## monoclinic TaMgLaCaO₆ (Pc)
DFT-r2SCAN results
remark: signs depend on the cell's orientation
bare electronic contribution to r42: -0.54 pm/V
bare electronic contribution to r23: -0.54 pm/V
bare electronic contribution to r51: 0.42 pm/V
bare electronic contribution to r13: 0.41 pm/V
bare electronic contribution to r11: -0.16 pm/V
bare electronic contribution to r31: 0.13 pm/V

## Re(0001)/CaO(110)
r2SCAN+rVV10 results
remark: this method failed a lab check: a work of adhesion's change between two substrates
separation work: 1.67 J m⁻²
adhesion energy W_ad (capped at twice the metal's surface energy): 1.67 J m⁻²
θ_c: 119 deg

## rhombohedral Pb₂MgGe₂S₅ (R3m)
DFT-PBEsol results
remark: without LO-TO splitting
ω_max(Γ): 289 1/cm

## monoclinic C₁₀H₁₂Cl₂CuO₆ (C2/c)
r2SCAN+rVV10 results
incompressibility: 25 GPa

## orthorhombic Pd₂Hf₃N (Cmmm)
DFT-r2SCAN results
average Hf Bader charge: 1.52 e
average Pd Bader charge: -1.29 e
average N Bader charge: -1.98 e

## BaCaBi2O4I2 (Amm2), +3% biaxial strain in the (001) plane
DFT-r2SCAN results
cell volume per atom: 24.4 Å³ per atom

## monoclinic PaScSr₂S₆ (P2₁/c)
r2SCAN+rVV10 results
energy above hull (E_hull): 0.0 meV per atom
atomization energy per atom: 5.55 eV/atom
ρ: 4.35 g/cm^3
formation energy E_f calculated with spin–orbit coupling (SOC): -2.220 eV/atom

## orthorhombic GaCu₃Ni (Cmcm)
DFT-r2SCAN results
CIELAB lightness L*: 82
CIELAB a*: 0.00
b* value: 3
chroma (C*_ab): 3

## Heusler AlCo₂Nb
SevenNet-0 (machine-learned potential) results
wavenumber of the lowest-lying optical phonon at the Brillouin zone centre (negative if imaginary): 40.98 1/cm

## monoclinic SnCdAg₂Te₃S (Cm)
r2SCAN with spin–orbit coupling results
remark: The undoped crystal's own electrons and holes change the coefficient by 10 μV/K or more up to 10¹⁸ per cm³ at 300 K, up to 10¹⁹ at 600 K and up to 10²⁰ at 900 K, and the second set's often at heavier doping and lower temperature too. Those values, of which some even have their sign reversed, hang on the gap, and on giving electrons and holes the same relaxation time. r2SCAN usually makes a gap too narrow. HSE06 gives these bands a gap of 0.57 eV
thermoelectric power of the undoped crystal along its least conducting principal axis at 300 K: -326 uV/K
thermoelectric power of the undoped crystal along its least conducting principal axis at 600 K: -227 uV/K
thermoelectric power of the undoped crystal along its least conducting principal axis at 900 K: -204 uV/K

## rhombohedral Cu₃SrBa₂As₃ (R32), +0.5% axial strain in the [11-20] direction
DFT-HSE06 results
remark: doubtful
calculated bandgap energy: 0.37 eV

## bixbyite In₂O₃, Mg_In–V_In
PBE0 results
remark: Mg_In–v_In(+2) can rearrange into a lower defect; the host may rearrange around Mg_In–v_In(+2); the host may rearrange around Mg_In–v_In(+1)
(+2/+1) CTL above the VBM: 0.83 eV

## tetragonal Cu₃LiRb₄F₁₂ (I4/mmm)
DFT-r2SCAN results
energy above hull (E_hull): 0.0 meV per atom
atomization energy per atom: 3.84 eV/atom
ρ: 4.67 g/cm^3

## TiNiPd2 (P4/mmm), at 3 GPa
r2SCAN+rVV10 results
DOS within ~0.2 eV of E_F: 0.411 states/eV per atom
average electron speed at the Fermi level: 2.385 10⁵ m/s

## orthorhombic Fe₂MoV₃ (Cmmm)
r2SCAN with spin–orbit coupling results
magnetocrystalline anisotropy constant: 0.045 MJ/m³
magnetic anisotropy ΔE: 0.0044 meV per magnetic atom
spin magnetisation: 0.20 T

## Ta(110)/tetragonal zirconia-type HfO₂(001)
r2SCAN+rVV10 results
separation between the metal and substrate slabs: 1.46 Å

## MgSb2Se2S2 (R-3m)
r2SCAN+rVV10 results
ΔH_f: -0.65 eV/atom

## BaPt2Ga3 (Cmcm)
DFT-r2SCAN results
ratio of absorption cross-section to particle volume for a small sphere suspended in water at wavelengths of 400 to 700 nm: 19 μm²/μm³
ratio of absorption cross-section to particle volume for a small sphere suspended in water at wavelengths of 700 to 1350 nm: 5.7 μm²/μm³

## tetragonal Cu₄Ni₂₀Ta₄NaTe₄ (I4/mmm)
r2SCAN+rVV10 results
ΔH_f: -0.24 eV/atom

## Ca3Al2O6 (I4/mmm)
DFT-r2SCAN results
cell volume per atom: 11.5 Å³ per atom
expt.: Ca3Al2O6 (Pm-3m): volume = 13.43 Å³/atom (diffraction)

## tetragonal Sn₂ZnCdCu₄S₈ (P-42m), point defect Li_Cd
DFT-HSE06 results
(0/-1) CTL above the VBM: 0.06 eV
(0/-1) CTL below the CBM: 1.07 eV

## CaCePt2As2 (P-3m1)
DFT-r2SCAN results
As 4s PDOS per atom integrated over occupied states: 1.6
DOS-weighted average of E − E_F over occupied As 4s states: -11.46 eV
As 4p PDOS per atom integrated over occupied states: 3.9
DOS-weighted average of E − E_F over occupied As 4p states: -3.36 eV

## trigonal V₂AcRb₃O₈ (P-3m1)
r2SCAN with spin–orbit coupling results
spin-orbit-induced spin splitting in the valence band: 0.00 meV
VB spin-splitting coefficient α: 0.00 eV Å
conduction band spin-splitting energy: 0.00 meV
linear spin-splitting coefficient of the conduction band: 0.00 eV Å

## WRhPtNi (I-4m2)
DFT-HSE06 results
DOS within ~0.2 eV of E_F: 0.373 states/eV per atom
average electron speed at the Fermi level: 6.253 10⁵ m/s